DFT results

Task: estimate the DFT-r2SCAN result for Au₄InBiSb₂ (I4/mmm).
Answer: states at the Fermi level per eV per atom of its element (Sb 5p) 0.67

Q: What does WC give for chalcopyrite silver aluminium diselenide (I4̄2d)?
A: The computed widest gap near the Fermi level is 1.096 eV and the computed gap between filled and empty levels is 1.096 eV.
In the lab, it shows a band gap of 2.55 eV.